| compound | symmetry | case | measured | functional | remark | result |
|---|---|---|---|---|---|---|
| K$_{2}$ScSbTe$_{3}$S | Pm | - | - | DFT-PBEsol | - | E$_{form}$ -0.96 eV per atom |
| Zr-Nb-Zn compound ZrNb$_{3}$Zn$_{8}$ | P3m1 | - | - | DFT (r2SCAN) | - | single-crystal elastic constant C11 248 GPa; single-crystal elastic constant C12 79.3 GPa; single-crystal elastic constant C13 94.1 GPa; single-crystal elastic constant C33 236 GPa; single-crystal elastic constant C44 85.0 GPa; single-crystal elastic constant C14 -1.2 GPa |
| I4$_{1}$/amd yttrium phosphate (100) with a P6$_{3}$/mmc Ti$_{2}$AlN(10$\bar{1}$0) overlayer | - | - | - | r2SCAN+rVV10 | - | shortest interatomic distance across the interface 2.04 Å; interface dipole potential 0.31 eV |
| Ag7PS6 | P213 | - | - | hybrid DFT (HSE06) | - | high-frequency relative permittivity 6.53; optical index n 2.56; birefringence Δn 0.000; sub-bandgap reflectance 0.192; electronic polarizability 43.9 Å³ per formula unit |
| Hf-Mn-Sn compound HfMn$_{4}$Sn | F$\bar{4}$3m | - | - | DFT (r2SCAN) | - | C$_{abs}$/V of a small sphere in water (400–700 nm) 13 μm²/μm³; C$_{abs}$/V of a small sphere in water (700–1350 nm) 4.1 μm²/μm³ |
| BaAg$_{2}$SiTe$_{3}$S | Cm | - | - | r2SCAN with spin–orbit coupling | The undoped crystal's own electrons and holes change the coefficient by 10 μV/K or more up to 10¹⁸ per cm³ at 900 K, and the second set's often at heavier doping and lower temperature too. Those values hang on the gap, and on giving electrons and holes the same relaxation time. r2SCAN usually makes a gap too narrow. HSE06 gives these bands a gap of 1.28 eV | intrinsic conductivity normalised by the relaxation time τ at 600 K 0.00071 ×10¹⁸ per Ω m s; intrinsic conductivity normalised by the relaxation time τ at 900 K 0.022 ×10¹⁸ per Ω m s |
| a-La$_{2}$O$_{3}$-Nb$_{2}$O$_{5}$ (39 mol% Nb$_{2}$O$_{5}$, balance La$_{2}$O$_{3}$) | - | - | - | r2SCAN+rVV10 | a learned potential made the glass | site-averaged La Born charge 4.27 e; site-averaged Nb Born charge 5.45 e; site-averaged O Born charge -2.51 e |
| silver gold aluminum oxide AgAuAl$_{2}$O$_{4}$ | P$\bar{6}$m2 | temperature: 600 K | - | DFT (r2SCAN) | - | frequency ω at which the normalized cumulative κ$_{L}$ reaches 50% 127 1/cm; frequency ω at which the normalized cumulative κ$_{L}$ reaches 90% 391 1/cm |
| Al$_{0.0625}$Ga$_{0.9375}$As/MgS$_{0.8125}$Se$_{0.1875}$, (110) orientation, at the in-plane lattice constant of In$_{0.5}$Al$_{0.5}$P | - | - | - | HSE06 with spin–orbit coupling | this method failed a lab check: barrier for electrons | conduction band step from the first layer to the second layer 0.438 eV |
| Mg-Zn-In compound Mg$_{3}$ZnIn | C2/m | - | - | DFT (r2SCAN) | - | single-crystal elastic constant C11 76.9 GPa; single-crystal elastic constant C12 21.9 GPa; single-crystal elastic constant C13 41.7 GPa; single-crystal elastic constant C22 92.1 GPa; single-crystal elastic constant C23 35.2 GPa; single-crystal elastic constant C33 63.1 GPa |
| Cu2InGaTe4 | I-4 | (101) surface | - | r2SCAN+rVV10 | - | surface energy σ 0.53 J/m2 |
| NiAs-type BaO | P63/mmc | Ce on Ba's site, in the growth that favours it most | - | r2SCAN with HSE06 band edges | further charges may be stable | E$_{form}$ (E$_{F}$ at midgap) -1.84 eV |
| gadolinium aluminum oxide Gd$_{4}$Al$_{4}$O$_{11}$ | Pm | (010) face, outermost layer a half-occupied layer of Gd$_{2}$O, subsurface 2 O, from the bulk band edges | - | hybrid DFT (HSE06) | - | surface electron affinity χ 0.13 eV |
| ZnMnSnS4 | Imma | - | - | DFT (r2SCAN) | - | average volume per atom 20.5 A^3/atom |
| praseodymium tungsten carbide Pr$_{2}$WC$_{2}$ | P4$_{2}$/mnm | - | - | DFT (r2SCAN) | - | plasma frequency ω$_{p}$ 2.36 eV; Fermi-surface rms average of v$_{F}$ 2.56 ×10⁵ m/s; ρλ 25.8 ×10⁻¹⁶ Ω m²; minimum unscreened plasma frequency 1.51 eV; largest intraband plasma frequency 2.68 eV; resistivity–mean free path product along the best axis 20.9 ×10⁻¹⁶ Ω m² |
| 3R-NbS$_{2}$ | - | 2p core orbital of sulfur, reference: 2H-TaS2, in space group 194 | - | DFT (r2SCAN) | - | core-electron binding energy (CEBE) measured from the VB top 160.72 eV; chemical shift of the core level -0.09 eV; initial-state contribution to the core-level shift -0.17 eV; final-state contribution to the CLS 0.08 eV |
| Hf2Zr2RuRh3 | Pm | Amm2 order with 40% unlike pairs | - | hybrid DFT (HSE06) | - | density of states N(E) averaged over approximately E$_{F}$ ± 0.4 eV 0.331 states/eV per atom |
| hexagonal Ni$_{3}$In | - | +3% (0001) biaxial strain | unstrained Ni3In (DO19, P63/mmc): a = 5.33, c = 4.25 Å | DFT-PBEsol | - | a 5.424 Å; lattice parameter c 4.072 Å; density 9.312 g cm⁻³; average nearest-neighbor distance 2.533 Å; smallest first-neighbour distance of nickel 2.497 Å; longest center-to-vertex distance in the Ni coordination polyhedron 2.921 Å |
| zirconium tin telluride ZrSnTe | P4/nmm | 3d5/2 core orbital of zirconium | - | hybrid DFT (HSE06) | - | BE relative to E$_{F}$ 179.27 eV |
| Mo | R$\bar{3}$m | - | Mo (Im-3m): plasma energy 7.2 eV (295 K, Drude fit), plasma energy 5.78 eV (from infrared Drude fit, optical), product of resistivity and mean free path 7.7 10⁻¹⁶ Ω m² (film, 295 K, by Fuchs' model, Fuchs-Sondheimer fit of resistivity against thickness) | DFT (r2SCAN) | - | density of states N(E) averaged over approximately E$_{F}$ ± 0.2 eV 1.185 states/eV per atom; average v$_{F}$ 4.648 10⁵ m/s; Drude plasma energy ħω_p averaged over directions 7.416 eV; unscreened plasma energy in the basal plane 7.758 eV; Drude ħω_p (c-axis component) 6.680 eV; ⟨ρλ⟩ (orientational average) 5.018 10⁻¹⁶ Ω m² |
| chromium cobalt hydride Cr$_{2}$Co$_{3}$H$_{6}$ | C2/m | - | - | DFT (r2SCAN) | - | shear modulus 73 GPa; Young's modulus 178 GPa |
| FeGa2N3 | Cmc21 | - | - | DFT (r2SCAN) | - | E(lowest non-altermagnetic order) − E(lowest altermagnetic order) -3.5 meV per magnetic atom |
| a-As$_{45}$Se$_{35}$Ge$_{20}$ | - | - | - | r2SCAN+rVV10 | a learned potential made the glass | site-averaged As Born charge 0.22 e; site-averaged Ge Born charge 2.13 e; site-averaged Se Born charge -1.46 e |
| orthorhombic BaSiO$_{3}$ | - | temperature: 150 | - | DFT (r2SCAN) | - | largest eigenvalue of κ$_{lat}$ (r2SCAN, phonon BTE, T = 150 K) 2.71 W/m·K; mean κ$_{lat}$ at 150 K with no phonon–isotope scattering (r2SCAN phonon BTE) 1.63 W/m·K; relative weight of four-phonon processes in the scattering of heat-conducting phonons at 150 K (r2SCAN Boltzmann transport) 20.3 %; phonon MFP at 50% of cumulative κ$_{L}$ at 150 K from the Boltzmann transport equation with r2SCAN 10.7 nm; lattice thermal conductivity along the a axis at 150 K from the Boltzmann transport equation with r2SCAN 2.71 W/m·K; b-axis κ$_{l}$ at T = 150 K obtained by solving the BTE with the r²SCAN functional 1.04 W/m·K |
| La-Rh-Sn compound La$_{6}$Rh$_{3}$Sn | P2$_{1}$/m | - | - | DFT (r2SCAN) | - | E$_{form}$ -0.71 eV per atom |
| roemerite (Fe$_{3}$(SO$_{4}$)$_{4}$·14H$_{2}$O) | - | - | - | r2SCAN+U+rVV10 | - | average QTAIM atomic volume of Fe 8.2 Å³; average QTAIM atomic volume of H 1.6 Å³; average QTAIM atomic volume of S 3.5 Å³; average QTAIM atomic volume of O 16.6 Å³ |
| potassium sodium bismuth phosphide K$_{4}$Na$_{2}$BiP | P$\bar{6}$m2 | - | - | r2SCAN+rVV10 | - | P 3p orbital occupancy per atom 4.7; centroid of the occupied P 3p PDOS (E$_{VBM}$ = 0) -0.70 eV |
| copper iodide CuI$_{3}$ | P$\bar{1}$ | neutral V$_\text{I}$ center (site 1 of 3), 32-site supercell, μ_Cu at the Cu-rich limit | - | hybrid DFT (HSE06) | doubtful: it includes the strain energy of another functional's geometry | ΔE$_{f}$ -0.16 eV |
| Mg-Hf-Ir compound MgHfIr$_{2}$ | P4/mmm | - | - | DFT (r2SCAN) | - | C$_{abs}$/V of a small sphere in water (400–700 nm) 15 μm²/μm³; C$_{abs}$/V of a small sphere in water (700–1350 nm) 4.1 μm²/μm³ |
| Ti5VFe4 | P4/mmm | (110) surface | - | DFT (r2SCAN) | - | surface energy σ 2.35 J/m2 |
| rhombohedral KNbO3 | R3m | - | - | hybrid DFT (HSE06) | - | calculated E$_{g}$ (direct) 4.627 eV |
| CaPt2InSi | P4/nmm | - | - | DFT (r2SCAN) | - | average net Bader charge per Ca atom 1.47 e; average net Bader charge per Pt atom -1.52 e; average net Bader charge per In atom 0.40 e; average net Bader charge per Si atom 1.17 e |